{"formula": "MnBiO4", "case": "film with its surfaces parallel to the (110) planes, ~8 Å thick, indexed on the ordered crystal's axes, outermost O replaced by S", "xc": "HSE03", "largest local spin magnetic moment μ_spin [μB]": 2.396}
{"formula": "Ba2LaRuO6", "sg": "P-1", "xc": "N12", "remark": "not the ground state; doubtful: differences from other cells or methods may come from unequal k-meshes, smearings or other settings", "largest local spin magnetic moment μ_spin [μB]": 1.920, "expt.": "ordered moment 1.96 μB (powder, for Ru, neutron diffraction)"}